Calculated properties

crystal & symmetry & case & functional & remark & volume [A^3/atom] & experiment \\
\hline
delafossite copper(I) chromite & - & - & r2SCAN+U & - & 10.9 & volume 10.91 Å³/atom (diffraction) \\
Ne & Fm-3m & - & PBEsol+D3(BJ) & - & 20.1 & - \\
ZrScN$_{2}$ & R$\bar{3}$m & - & PET-MAD-S 1.6 (machine-learned potential) & - & 11.7 & - \\
LaGe$_{2}$Al$_{2}$ & I4/mmm & - & PET-MAD-S 1.6 (machine-learned potential) & - & 20.5 & LaGe2Al2 (P-3m1): volume 22.43 Å³/atom (diffraction) \\
Fe2InGe & Fm-3m & - & DFT (r2SCAN) & not the ground state; doubtful & 14.6 & - \\
ordered Hf$_{1.5}$Zr$_{0.5}$BiP & P3m1 & - & SCAN+rVV10 & - & 20.9 & - \\
Ga$_{2}$YSr & P4/mmm & - & DFT (r2SCAN) & - & 25.8 & - \\
AlHf$_{3}$C$_{2}$ MAX phase & - & - & r2SCAN+rVV10 & - & 15.2 & - \\
Ir$_{2}$RhCo$_{2}$Ca$_{2}$B$_{4}$ & Fmmm & - & DFT (r2SCAN) & - & 12.8 & - \\
Rb3AgS2 & Ibam & - & r2SCAN+rVV10 & - & 34.9 & - \\
Zr$_{2}$HfY & Cmmm & - & DFT (r2SCAN) & - & 24.8 & - \\
V4N2AsSb & P-6m2 & - & mBEEF & - & 12.2 & - \\
niobium disilicide (NbSi$_{2}$) & Cmcm & - & DFT (r2SCAN) & - & 15.0 & NbSi2 (P6222): volume 14.60 Å³/atom (diffraction) \\
Au$_{4}$Ag$_{2}$Mg$_{3}$ & C2/c & - & DFT (r2SCAN) & - & 17.6 & - \\
δ-SnAu & P6$_{3}$/mmc & - & PBEsol+SOC & - & 22.3 & volume 22.35 Å³/atom (diffraction) \\
SnTiBa$_{2}$O$_{6}$ & Fm$\bar{3}$m & -2.25% (001) biaxial strain & SevenNet-l3i5 (machine-learned potential) & - & 13.5 & - \\
AlSb & F-43m & at 3 GPa & DFT (r2SCAN) & - & 28.2 & AlSb (F-43m) at ambient pressure: volume 28.86 Å³/atom (diffraction) \\
CdAlGaSe3Te & P1 & - & PET-OMat-S (machine-learned potential) & - & 28.7 & - \\
Sn$_{2}$VNb$_{5}$ & P$\bar{4}$m2 & - & DFT (r2SCAN) & - & 18.1 & - \\
PrNi4As2 & P42/mnm & - & DFT (r2SCAN) & - & 14.6 & - \\
VTiHf$_{2}$O$_{8}$ & Pmm2 & under 4.5 GPa & DFT (r2SCAN) & - & 12.2 & - \\
BiMgK & P4/nmm & - & r2SCAN+rVV10 & - & 33.0 & - \\
anatase titanium(IV) oxide & - & - & DFT (r2SCAN) & - & 11.4 & volume 11.37 Å³/atom (298 K, diffraction) \\
GaTa$_{3}$ & I$\bar{4}$ & - & DFT (r2SCAN) & - & 17.4 & - \\
Ru$_{2}$NbSc & P4/mmm & - & DFT (r2SCAN) & - & 15.9 & - \\
gamma-Ni$_{31}$Si$_{12}$ & - & - & vdW-DF2 & - & 11.9 & volume 11.01 Å³/atom (diffraction) \\
Sn$_{3}$NiAs$_{4}$ & I$\bar{4}$2m & - & r2SCAN+rVV10 & - & 25.7 & - \\
AgTa & Cmme & - & DFT-LDA & - & 16.6 & - \\
AlCo$_{2}$Ge & Fm$\bar{3}$m & - & DFT (PBEsol) & - & 11.4 & - \\
AlGa$_{4}$InN$_{6}$ & P3 & -1% [0001] uniaxial strain & DFT (r2SCAN) & - & 11.8 & - \\
Li2CdPb & F-43m & - & DFT (r2SCAN) & - & 20.7 & volume 19.97 Å³/atom (diffraction) \\
Pr$_{4}$Si$_{3}$S$_{12}$ & R3c & - & DFT (r2SCAN) & - & 22.7 & - \\